DFT results

| formula | symmetry | functional | result | experiment |
|---|---|---|---|---|
| Cu3Mn2O4F2 | #12 | r²SCAN | density 5.33 g/cm³; energy above competing phases 150 meV/atom; cohesive energy 4.31 eV/atom | - |
| CuSnVS4 | #74 | r²SCAN | density 4.50 g/cm³; energy above competing phases -7 meV/atom; cohesive energy 4.14 eV/atom; states at Fermi level 0.19 per eV per atom | - |
| Cs4NiOF4 | #129 | r²SCAN+U | density 5.00 g/cm³; energy above competing phases 84 meV/atom | - |
| In2(CH3)4(B12H12) | #12 | r²SCAN+rVV10 | density 1.94 g/cm³; cohesive energy 4.15 eV/atom | - |
| LuWC2 | #166 | r²SCAN | density 13.43 g/cm³; cohesive energy 7.26 eV/atom; states at Fermi level 0.404 per eV per atom | - |
| Li2Mg2Te3 | #71 | GGA-PBE | density 3.60 g/cm³; energy above competing phases 111 meV/atom; cohesive energy 2.76 eV/atom | - |
| LiMn5Au3 | #5 | r²SCAN | density 10.35 g/cm³; energy above competing phases 26 meV/atom; cohesive energy 3.45 eV/atom; states at Fermi level 0.29 per eV per atom | - |
| K3BAs2 | #15 | GGA-PBE | density 2.41 g/cm³; energy above competing phases 8 meV/atom; cohesive energy 2.82 eV/atom | density = 2.464 g/cm³ (monoclinic, calculated from X-ray cell) |
| CoTcO3 | C2/c | r²SCAN | density 6.50 g/cm³; energy above competing phases 71 meV/atom; cohesive energy 5.31 eV/atom | - |
| Th3B2C3 | #10 | r²SCAN | density 9.66 g/cm³; energy above competing phases 3 meV/atom; cohesive energy 7.17 eV/atom; states at Fermi level 0.30 per eV per atom | density = 9.94 g/cm³ (from unit cell) |
| RbCrO2 | R-3m | r²SCAN+rVV10 | density 5.49 g/cm³; energy above competing phases 20 meV/atom; cohesive energy 4.66 eV/atom | - |
| KBaCaPt | #156 | r²SCAN | density 3.67 g/cm³; cohesive energy 3.16 eV/atom; states at Fermi level 0.46 per eV per atom | - |
| ZnAl | #166 | r²SCAN | density 5.07 g/cm³; energy above competing phases 21 meV/atom; cohesive energy 2.51 eV/atom; states at Fermi level 0.32 per eV per atom | - |
| SnRuSe | #31 | r²SCAN | density 8.44 g/cm³; energy above competing phases 9 meV/atom; cohesive energy 4.36 eV/atom | - |
| wakefieldite (YVO4) | - | GGA-PBEsol | density 4.290 g/cm³; mean distance to the nearest neighbour 1.806 Å; lattice constant a 7.108 Å; lattice constant c 6.246 Å; mean distance from Y to its 8 nearest neighbours 2.353 Å | density = 4.22 g/cm³ (298 K), a = 7.107, c = 6.303 Å (295 K, powder XRD) |
| PdAsP | #198 | r²SCAN | density 6.92 g/cm³; energy above competing phases 47 meV/atom; cohesive energy 3.83 eV/atom; states at Fermi level 0.05 per eV per atom | - |
| RbLu2OF5 | #119 | r²SCAN | density 6.89 g/cm³; energy above competing phases 66 meV/atom; cohesive energy 5.77 eV/atom | - |
| YOBr | #166 | r²SCAN | density 4.75 g/cm³; energy above competing phases 14 meV/atom | - |
| Mn2GeO5 | #59 | r²SCAN+U+rVV10 | density 4.58 g/cm³; energy above competing phases 158 meV/atom | - |
| Cs2SrSiO4 | #11 | GGA-PBEsol | density 4.77 g/cm³ | - |
| MnMoF5 | #15 | r²SCAN+U | density 3.22 g/cm³; energy above competing phases 113 meV/atom | - |
| Fe2VO4 | #74 | r²SCAN+U | density 5.00 g/cm³; energy above competing phases 7 meV/atom | - |
| Bi2InS4Cl | C2/m | r²SCAN | density 5.97 g/cm³; energy above competing phases -7 meV/atom; cohesive energy 3.19 eV/atom | - |
| TlICl4 | C2/c | r²SCAN | density 3.82 g/cm³; energy above competing phases 19 meV/atom; cohesive energy 2.06 eV/atom | - |